## CuPd (CsCl type, Pm-3m, Z = 1)
Lab-measured results
unit cell volume: 27 Å³

## Ca3Cr2(SiO4)3 (garnet, Ia-3d, 160 atoms per cell)
Lab-measured results
unit cell volume: 1740 Å³

## SrAl2H2 (P-3m1, 5 atoms per cell)
Lab-measured results
unit cell volume: 84 Å³

## UIr2 (MgCu2 type (C15), Fd-3m, 24 atoms per cell, 293 K, X-ray powder diffraction)
Lab-measured results
unit cell volume: 423 Å³

## H4CN2O (P-421m, 16 atoms per cell, 123 K, diffraction)
Lab-measured results
unit cell volume: 146 Å³

## MoB2 (C32 (AlB2 type), P6/mmm, Z = 1)
Lab-measured results
unit cell volume: 24 Å³

## V6Fe4Cu3O24 (P-1, Z = 1, diffraction)
Lab-measured results
unit cell volume: 462 Å³

## Ni3Al (L12, Pm-3m, Z = 1, no ternary addition)
Lab-measured results
unit cell volume: 45 Å³